r2SCAN predicts that GdYO₂ (space group P6₃/mmc, #194) has a K_0 of 109 GPa.
r2SCAN gives the 99Ru Mössbauer spectrum of CaRuCu (space group Imma) an isomer shift at Ru nuclei with respect to a metallic Ru absorber of 0.10 mm/s, an electric quadrupole interaction parameter eQV_zz for ruthenium of 1.25 mm/s, an electric field gradient V_zz at Ru of 16.1 ×10²¹ V/m² and a ruthenium electric field gradient (EFG) asymmetry parameter of 0.07.
r2SCAN+rVV10 gives Ga₂HfBr₄Cl₂ (space group C2/m, #12) a density-of-states mass of conduction electrons of 1.2 m0, a N_C (300 K) of 3.4e+19 per cm³, a spacing of the two lowest CBs of 0.30 eV, an effective mass of holes of 1.3 m0, a m_h* (DOS) of 2.4 m0 and a N_V (300 K) of 9.1e+19 per cm³.
r2SCAN+rVV10 predicts that TmOI (space group P4/nmm) has a one-dimensional r.m.s. amplitude of vibration of thulium atoms at 0 K of 0.031 Å, a one-dimensional r.m.s. amplitude of vibration of oxygen atoms at 0 K of 0.051 Å and a one-dimensional r.m.s. amplitude of vibration of iodine atoms at 0 K of 0.043 Å.
r2SCAN gives YTl₂BiSe₂S₂ (space group P2/m, #10) a directionally averaged hole effective mass (harmonic mean) of 0.463 m0, a maximum zone-centre phonon frequency ω_max of the modelled cell of 243.1 1/cm and an energy of mixing ΔE_mix (reference states: YTl₂BiS₄ and YTl₂BiSe₄, both in space group P2/m) of 1.901 meV atom⁻¹.
r2SCAN predicts that Co₃WN₅ (space group P31m, #157) has a max. atomic moment of 1.07 Bohr magnetons, a saturation magnetization of 0.00 T, an absolute value of the spin polarization at E_F of 0.00 % and an energy by which FM order is favored over the best competing order of -16 meV per magnetic atom.
r2SCAN predicts that Ag3WO3F3 (space group R3) has an electron effective mass of 0.65 m0.
r2SCAN gives MgAgBi (space group P4/nmm, #129) a lowest zone-centre optic mode frequency (negative when imaginary) of 29.71 1/cm.
r2SCAN gives Co6NiRh (space group P-6m2) a reflectivity (450 nm) of 68 %, a reflectivity (550 nm) of 70 %, a reflectivity (633 nm) of 68 % and a reflectivity (650 nm) of 68 %.
HSE06 predicts that FrHF₂ (space group I4/mcm, #140) has a calculated smallest direct gap of 7.83 eV, a calculated E_g^SOC of 7.54 eV and a calculated direct band gap with SOC of 7.54 eV.
r2SCAN+rVV10 gives CsYSnBr6 (space group P312) an electric field gradient V_zz at Sn of 0.13 ×10²¹ V/m², a tin electric field gradient (EFG) asymmetry parameter of 0.00, an electric field gradient V_zz at Br of -10.1 ×10²¹ V/m², a bromine electric field gradient (EFG) asymmetry parameter of 0.63, a Br NQCC (absolute value) of 75.6 MHz and a highest-frequency Br NQR line of 40.2 MHz.
r2SCAN gives the XPS Nb 3d signal of palmierite-type Ba₃Nb₂O₈ (reference: niobium, in space group 229) a BE relative to the VBM of 203.43 eV, a chemical shift of the core level of 1.13 eV, an initial-state CLS of -1.18 eV and a final-state contribution to the core-level shift of 2.31 eV.
When TeCl4 (C2/c) is measured, the formation enthalpy is -77.2 kcal/mol (298 K). PBE predicts that TeCl₄ (space group C2/c, #15) (remark: it relaxed far from the starting structure) has a formation enthalpy of -0.66 eV per atom.
r2SCAN gives BaCuScS₃ (space group Cmcm, #63) (at 600 K) a cubic-to-harmonic force ratio in percent at classical thermal displacements of 29, a Γ_4ph as a percentage of Γ_total for heat-carrying phonons of 15 and a Wigner coherence term as a percentage of total κ_L of 14.
PBEsol gives a Ta₂Mo(110) slab (space group I4/mmm, #139) (9.1 Å film) an electronic DOS in a window of about ±0.2 eV centered on the Fermi energy of 0.852 states/eV per atom.
r2SCAN+rVV10 with HSE06 band edges predicts that an Al-on-Zr substitution in ZrMo₂O₈ (space group C2/m, #12) (in the growth that favours it most) (remark: further charges may be stable) has a formation energy (charge +1, Fermi level at VBM) of 1.37 eV and a formation energy (charge -1, Fermi level at VBM) of 3.16 eV.
r2SCAN predicts that Y₃CrB₇ (space group Cmcm, #63) has a cell volume per atom of 11.6 A^3/atom.
HSE03 predicts that the (100) surface of W3Al8 (space group C2/m) (8.9 Å film) has an electronic DOS in a window of about ±0.2 eV centered on the Fermi energy of 0.469 states/eV per atom.
r2SCAN gives a Cs₂ZrTe₃(100) slab (space group Cmcm, #63) a surface ionisation energy of 3.63 eV.
r2SCAN predicts that Ba₁₀Ru₆O₃₁ (space group P31m, #157) (temperature: 300) has a r2SCAN BTE 4ph share of heat-carrying phonon scattering at T = 300 K of 9.8 % and a phonon mean free path at which the normalized cumulative κ_L reaches 0.5 (BTE with r2SCAN, T = 300 K) of 26.3 nm.
r2SCAN predicts that Mg₄Ni₅Bi₄ (space group R3m, #160) has a K_0 of 80 GPa.
r2SCAN+rVV10 with HSE06 band edges predicts that interstitial H in ZnBeTe2 (space group Pmn21) (in the growth that favours it most) has a defect formation energy at mid-gap of 1.80 eV.
r2SCAN gives ordered ZrGa₁.₅Al₁.₅ (space group Pmmm, #47) a volume-normalized absorption cross section of a small nanosphere in water (400–700 nm) of 14 μm²/μm³ and a volume-normalized absorption cross section of a small nanosphere in water (700–1350 nm) of 5.1 μm²/μm³.
r2SCAN predicts that Ti5PtZn4 (space group P4/mmm) (remark: metallic, and in good metals electrons carry most of the heat) has a Pugh ratio (K/G) of 3.17, a longitudinal sound velocity of 4.96 km s⁻¹, a transverse acoustic velocity of 2.33 km s⁻¹, a mean acoustic wave velocity of 2.63 km s⁻¹, a characteristic Debye temperature Θ of 314 K and a minimum lattice thermal conductivity of 0.87 W m-1 K-1.
r2SCAN+rVV10 shifted to the HSE06 gap gives C26H34Ag2N10O6 (space group P-1) a refractive index at 589 nm at 21° to the c axis of 1.57, a refractive index at 589 nm in a direction 9° from the b axis of 1.88 and a principal refractive index at 589 nm (axis close to the bc-plane normal) of 1.93.
r2SCAN predicts that La₃Ni₂Sn₃ (space group Cmcm, #63) has a second-order elastic constant C44 of 25.8 GPa, a second-order elastic constant C55 of 45.5 GPa and a second-order elastic constant C66 of 35.2 GPa.
an estimate of Ce³⁺'s light (PBEsol ΔSCF and a learned potential's force constants) predicts that GdAlO₃ (space group P6₃/mmc, #194) has a Ce(III) luminescence Stokes shift (est.) of 0.11 eV and an estimated bandwidth of each component of the Ce³⁺ emission doublet at 300 K of 142 meV.
r2SCAN gives double perovskite Sr₂InNbO₆ (space group P2₁/c, #14) (at 600 K) a cubic-to-harmonic force ratio in percent at classical thermal displacements of 22, a Γ_4ph as a percentage of Γ_total for heat-carrying phonons of 17 and a Wigner coherence term as a percentage of total κ_L of 34.
r2SCAN predicts that Au₄GeP₁₀ (space group R3m, #160) has a shear modulus of elasticity of 46.1 GPa, an elastic modulus of 118 GPa, a Poisson's ratio (μ) of 0.29, a density ρ of 6.82 g cm⁻³, a hydrostatic bulk modulus of 92.0 GPa and an elastic anisotropy index Aᵁ of 0.75.
r2SCAN+SOC gives holes in BaAl2Si2 (space group Pnma) (remark: The undoped crystal's own electrons and holes change the coefficient by 10 μV/K or more up to 10²⁰ per cm³ at 300 K, up to 10²⁰ at 600 K and up to 10²¹ at 900 K, and the second set's often at heavier doping and lower temperature too. Those values, of which some even have their sign reversed, hang on the overlap, and on giving electrons and holes the same relaxation time. r2SCAN can close a real gap. HSE06 gives these bands no gap) a Seebeck coefficient S at T = 300 K and doping concentration 1e+18 cm⁻³ of 4 μV/K, a Seebeck coefficient S at T = 300 K and doping concentration 1e+19 cm⁻³ of 5 μV/K, a Seebeck coefficient S at T = 300 K and doping concentration 1e+20 cm⁻³ of 8 μV/K and a Seebeck coefficient S at T = 300 K and doping concentration 1e+21 cm⁻³ of 27 μV/K.
r2SCAN+D3(BJ) gives Ca₆MgCd₃InGa (space group I4mm, #107) an electronic DOS in a window of about ±0.4 eV centered on the Fermi energy of 0.557 states/eV per atom and an energy of mixing ΔE_mix (reference states: Ca₆MgCd₃Ga₂ and Ca₆MgCd₃In₂, both in space group I4mm) of 5.703 meV atom⁻¹.
r2SCAN+rVV10 gives non-crystalline In–Si–O (28.1 at.% In, 9.9 at.% Si and 62 at.% O) (remark: a learned potential made the glass) a minimum thermal conductivity κ_min at 300 K from the Cahill model of 0.91 W m-1 K-1, a glass-limit thermal conductivity from Cahill's formula for T ≫ Θ_D of 1.0 W m-1 K-1, a longitudinal sound velocity v_l of 5.01 km s⁻¹ and a transverse sound velocity of 2.52 km s⁻¹.